{"formula": "K3EuSi3O8(OH)2", "sg": "Pnma, no. 62", "xc": "DFT-r2SCAN", "volume [Å³/atom]": 14.0, "lab value": "volume 14.10 Å³/atom (293 K, diffraction)"}
{"formula": "GdScO3", "sg": "Pnma, no. 62", "xc": "r2SCAN+D4", "volume [Å³/atom]": 12.4, "lab value": "volume 12.47 Å³/atom (diffraction)"}
{"formula": "Tl2GeAs2Te6", "sg": "P-3, no. 147", "xc": "r2SCAN+rVV10", "volume [Å³/atom]": 32.3}
{"formula": "In2Te2S", "sg": "C2/m, no. 12", "xc": "r2SCAN+rVV10", "volume [Å³/atom]": 34.8}
{"formula": "Cd2Be2SSe3", "sg": "P3m1, no. 156", "xc": "LAK", "volume [Å³/atom]": 22.9}
{"formula": "PrTiGe", "sg": "P4/nmm", "xc": "DFT-r2SCAN", "volume [Å³/atom]": 23.1, "lab value": "volume 22.24 Å³/atom (diffraction)"}
{"formula": "MgCoAl4", "sg": "Cmcm", "xc": "DFT-r2SCAN", "volume [Å³/atom]": 16.0}
{"formula": "Sr2LaMn2O7", "sg": "I4mm", "case": "spins ferromagnetic", "xc": "DFT-PBEsol", "volume [Å³/atom]": 12.2}
{"formula": "NbSeO5", "sg": "P1, no. 1", "xc": "r2SCAN+rVV10", "volume [Å³/atom]": 13.6}
{"formula": "CaHfN2", "sg": "R-3m", "xc": "PET-MAD-S 1.6 (machine-learned potential)", "volume [Å³/atom]": 12.9}
{"formula": "SrCu2O2", "sg": "I4_1/amd, no. 141", "case": "(100) in-plane biaxial strain of +3%", "xc": "MACE-MPA-0+D3(BJ) (machine-learned potential)", "volume [Å³/atom]": 14.9}
{"formula": "Rb8In11", "sg": "R-3c", "xc": "DFT-r2SCAN", "volume [Å³/atom]": 42.7}
{"formula": "Mg3Fe3O8", "sg": "R-3m, no. 166", "xc": "r2SCAN+U", "volume [Å³/atom]": 10.4}
{"formula": "Mo2CoPtAl8", "sg": "R3, no. 146", "case": "(10-10) in-plane biaxial strain of -3%", "xc": "DFT-PBEsol", "volume [Å³/atom]": 14.1}
{"formula": "Fr4OsO6", "sg": "R-3c, no. 167", "xc": "DFT-r2SCAN", "volume [Å³/atom]": 24.0}
{"formula": "Ni2Ga2Al", "sg": "P-3m1, no. 164", "xc": "HSE12", "volume [Å³/atom]": 13.5}
{"formula": "BaHBrCl", "sg": "Pm, no. 6", "case": "(001) in-plane biaxial strain of -0.5%", "xc": "DFT-r2SCAN", "volume [Å³/atom]": 27.1}
{"formula": "HgZn2STe2", "sg": "Cm, no. 8", "xc": "MACE-MPA-0 (machine-learned potential)", "volume [Å³/atom]": 28.9}
{"formula": "PuOs2Si2", "sg": "I4/mmm, no. 139", "xc": "DFT-HSE06", "volume [Å³/atom]": 16.9}
{"formula": "Ta2Si3C4Ge", "sg": "I-4m2, no. 119", "xc": "DFT-r2SCAN", "volume [Å³/atom]": 13.6}
{"formula": "Mn3Cr3S8", "sg": "R-3m", "xc": "DFT-r2SCAN", "volume [Å³/atom]": 18.5}
{"formula": "Hf2NiCu3AlGa", "sg": "P3m1, no. 156", "case": "external pressure of 7.5 GPa", "xc": "vdW-DF3-opt2", "volume [Å³/atom]": 14.0}
{"formula": "NaLa6OsI12", "sg": "R-3, no. 148", "xc": "r2SCAN+rVV10", "volume [Å³/atom]": 41.3, "lab value": "volume 42.10 Å³/atom (diffraction)"}
{"formula": "Rb3Tl3PbO8", "sg": "R-3m, no. 166", "xc": "DFT-r2SCAN", "volume [Å³/atom]": 17.8}